First-principles data

- LaRhIn$_5$ in P4/mmm: r²SCAN energy above hull (E$_{hull}$) 0.0 meV/atom, energy of cohesion 3.63 eV atom⁻¹, density of states at the Fermi level 0.33 per eV per atom, γ$_{band}$ 5.46 mJ/(mol K²), calculated density 8.01 g/cm^3 [observed: Sommerfeld coefficient 5.698 mJ/(mol K²) (from the heat capacity)]
- Fe4TmGe2 in #58: r²SCAN energy above hull (E$_{hull}$) 31 meV/atom, density of states at the Fermi level 0.44 per eV per atom, γ$_{band}$ 7.28 mJ/(mol K²), calculated density 8.64 g/cm^3, total mag. moment w/o 4f contribution 9.67 μB per formula unit
- YbBr$_2$ in Pbca: r2SCAN+rVV10 heat capacity C$_v$ at 50 K 42.0 J/(mol K), heat capacity C$_v$ at 100 K 63.0 J/(mol K), heat capacity C$_v$ at 200 K 71.4 J/(mol K), heat capacity C$_v$ at 298 K 73.2 J/(mol K), heat capacity C$_v$ at 600 K 74.4 J/(mol K), heat capacity C$_v$ at 1000 K 74.7 J/(mol K)
- LaCo in P63/mmc, -0.5% biaxial strain in the (0001) plane: PBEsol+DMFT γ$_{el}$ 16.568 mJ/(mol K²)
- Ti$_2$AuIn in Pmmm: r²SCAN energy above hull (E$_{hull}$) 26 meV/atom, energy of cohesion 4.17 eV atom⁻¹, density of states at the Fermi level 0.62 per eV per atom, γ$_{band}$ 5.80 mJ/(mol K²), calculated density 9.41 g/cm^3, spin-orbit-corrected formation energy per atom -0.396 eV atom⁻¹
- Ir$_2$Si in Pnma: r²SCAN heat capacity C$_v$ at 50 K 19.2 J/(mol K), heat capacity C$_v$ at 100 K 42.3 J/(mol K), heat capacity C$_v$ at 200 K 61.8 J/(mol K), heat capacity C$_v$ at 298 K 68.4 J/(mol K), heat capacity C$_v$ at 600 K 73.2 J/(mol K), heat capacity C$_v$ at 1000 K 74.1 J/(mol K)
- Y$_2$MgTe$_4$ in C2/m: r2SCAN+rVV10 heat capacity C$_v$ at 50 K 77.7 J/(mol K), heat capacity C$_v$ at 100 K 134.4 J/(mol K), heat capacity C$_v$ at 200 K 162.4 J/(mol K), heat capacity C$_v$ at 298 K 168.7 J/(mol K), heat capacity C$_v$ at 600 K 172.9 J/(mol K), heat capacity C$_v$ at 1000 K 174.3 J/(mol K)
- Tl$_2$AgCrS$_4$ in C2/c: r2SCAN+rVV10 energy above hull (E$_{hull}$) 87 meV/atom, energy of cohesion 3.44 eV atom⁻¹, density of states at the Fermi level 0.25 per eV per atom, γ$_{band}$ 4.72 mJ/(mol K²), calculated density 5.90 g/cm^3, spin-orbit-corrected formation energy per atom -0.414 eV atom⁻¹
- Mg-doped SiO$_2$ glass (24 cation % Mg): r2SCAN+rVV10 (remark: a learned potential made the glass) S$_{vib}$ at T = 300 K 1.76 k_B per atom, zero-point energy (ZPE) 98.9 meV/atom
- YNi$_4$Rh in F$\bar{4}$3m: r²SCAN energy above hull (E$_{hull}$) 108 meV/atom, energy of cohesion 4.93 eV atom⁻¹, density of states at the Fermi level 1.07 per eV per atom, γ$_{band}$ 15.06 mJ/(mol K²), calculated density 8.81 g/cm^3
- Ca$_5$Ag$_2$Au in I4/mcm: r²SCAN energy above hull (E$_{hull}$) 16 meV/atom, energy of cohesion 2.84 eV atom⁻¹, density of states at the Fermi level 0.64 per eV per atom, γ$_{band}$ 12.00 mJ/(mol K²), calculated density 4.44 g/cm^3, spin-orbit-corrected formation energy per atom -0.402 eV atom⁻¹
- Ti2Zn3Ga3 in Pmmm: r²SCAN energy above hull (E$_{hull}$) 0.0 meV/atom, energy of cohesion 3.19 eV atom⁻¹, density of states at the Fermi level 0.31 per eV per atom, γ$_{band}$ 5.84 mJ/(mol K²), calculated density 7.06 g/cm^3